DFT results

At the HSE06+D3(BJ) level, Sn<sub>4</sub>NbS<sub>6</sub>Se<sub>4</sub> in No. 156 (shear strain of +2.4% between the [11-20] and [1-100] directions) shows a density of states N(E) averaged over approximately E<sub>F</sub> ± 0.4 eV of 0.123 states/eV per atom, a strain-induced change in total energy of 2.080 meV per atom and a τ of 1.271 GPa.
At the PBEsol level, C15 NbCo2 in Fd-3m (+1% uniaxial strain along [111]) (remark: without LO-TO splitting) shows a highest-frequency Γ mode without LO–TO splitting of 364 cm^-1.
According to HSE06, InP (+2% (110) biaxial strain) (remark: without LO-TO splitting) has a highest-frequency Γ mode without LO–TO splitting of 293 cm^-1. In the lab, unstrained InP (zinc blende, F-43m) shows a highest zone-centre phonon of 302 cm⁻¹ (confocal micro-Raman).
At the r2SCAN level, Al<sub>6</sub>MgO<sub>10</sub> in No. 8 shows an atomic volume of 9.4 A^3/atom.
At the r²SCAN + SOC level, n-type carriers in SrAs<sub>2</sub>O<sub>6</sub> in No. 162 shows a Seebeck coefficient (1e+18 cm⁻³ doping, 600 K) of -489 μV K⁻¹, a Seebeck coefficient (1e+19 cm⁻³ doping, 600 K) of -294 μV K⁻¹ and a Seebeck coefficient (1e+20 cm⁻³ doping, 600 K) of -122 μV K⁻¹.
At the r2SCAN level, BaPtSn2 in Cmcm shows a g(E<sub>F</sub>) of 0.37 per eV per atom.
According to r2SCAN, the (201) surface of ZnNi<sub>6</sub>Mn in No. 123 has an OH adsorption energy (r2SCAN) of -0.81 eV.
According to r2SCAN, Au<sub>5</sub>Ni<sub>2</sub>La<sub>5</sub> in No. 12 has a ρλ product along the least favorable axis of 32.3 ×10⁻¹⁶ Ω m².
According to HSE06+D3, ThTe<sub>2</sub> in No. 164 has a magnetic moment per atom of 0.00 μB per atom.
At the r²SCAN+rVV10 with HSE06 band edges level, the GaAs(110) (F-43m)/SiC<sub>2</sub>N<sub>4</sub>(110) (Pn-3m) interface shows a valence-band offset (film minus the substrate) of 2.76 eV and a conduction-band offset (film minus the substrate) of -1.49 eV.
At the r2SCAN level, ScNbAl2 in P4/mmm shows a L* of 75, an a* of 4, a b* coordinate in CIELAB colour space of 2 and a CIELAB chroma C* of 4.
According to HSE06+BSE, RuYNaH<sub>6</sub> in No. 216 (-2.4% (111) biaxial strain) has a lowest bright exciton energy of 3.605 eV and a n at 589 nm including e–h interaction of 2.380.
At the r²SCAN+U level, Tl2MnCrF6 in I4/mmm shows a m<sub>h</sub>* along c of 3.3 m_0.
At the r²SCAN+rVV10 level, Th(C<sub>2</sub>O<sub>4</sub>)<sub>2</sub>·4H<sub>2</sub>O in No. 15 shows an elastic modulus c<sub>46</sub> of -9.5 GPa.
At the rVV10 level, ReCaBr<sub>5</sub>Cl in No. 1 (remark: not the ground state) shows a minimum optical phonon frequency ω<sub>min</sub> at the Γ point (imaginary modes negative) of 28.34 cm^-1.
At the HSE06 level, C22H18CuLu2N2O18 in P-1 shows a theoretical monolayer energy gap of 4.01 eV.
According to r²SCAN+rVV10, GdCl<sub>2</sub> in No. 160 has an electron density-of-states effective mass of 5.5 m_0, an effective density of states for electrons at T = 300 K of 3.3e+20 cm⁻³, an energy separation to the next conduction band of the same spin of 0.14 eV, a ΔE from CBM to opposite-spin CBM of 0.77 eV, an effective mass (holes) of 0.63 m_0 and an effective hole mass for density of states calculations of 0.40 m_0.
At the r²SCAN+U level, RuFeBa<sub>4</sub>O<sub>8</sub> in No. 65 (absolute temperature 600 K) shows a lattice contribution to the thermal conductivity parallel to a of 2.8 W/(m·K), a κ<sub>lat</sub> (b axis) of 2.2 W/(m·K) and a lattice part of the thermal conductivity along c of 2.8 W/(m·K).
According to r2SCAN, ψ-In<sub>2</sub>Au<sub>3</sub> has an ε<sub>2</sub>^inter(3 eV) of 7.5 and an ε<sub>2</sub>^inter(5 eV) of 3.6.
At the r²SCAN+rVV10 level, the TiC(100)/1L PtTe<sub>2</sub> contact shows an unrelaxed separation energy per unit area of 0.552 J m⁻², an interfacial separation d<sub>int</sub> of 2.86 Å, a contact work function of 4.56 eV and a vacuum level (VL) shift due to the added sheet of -0.0714 eV.
According to HSE06, BaLiN in No. 194 has a theoretical energy gap of 1.42 eV.
According to r²SCAN+rVV10, BiRhBa<sub>2</sub>N in No. 123 has a bare Drude plasma energy of 4.14 eV, a smallest principal Drude plasma energy ħω_p of 1.84 eV, a lowest-energy plasmon of 6.97 eV, an opaque-surface solar absorptance α<sub>sol</sub> of 53 % and a hyperbolic bandwidth of 1.11 eV.
At the r2SCAN level, Al<sub>3</sub>Pd<sub>4</sub>Hf in No. 166 shows a 400–700 nm absorption cross section per volume of a sphere in water in the small-particle limit of 21 μm²/μm³ and a 700–1350 nm absorption cross section per volume of a sphere in water in the small-particle limit of 7.5 μm²/μm³.
According to r²SCAN+U, FeBiLaBaO<sub>6</sub> in No. 8 has a m(Bi) of -0.07 μB and a m(Fe) of 3.87 μB.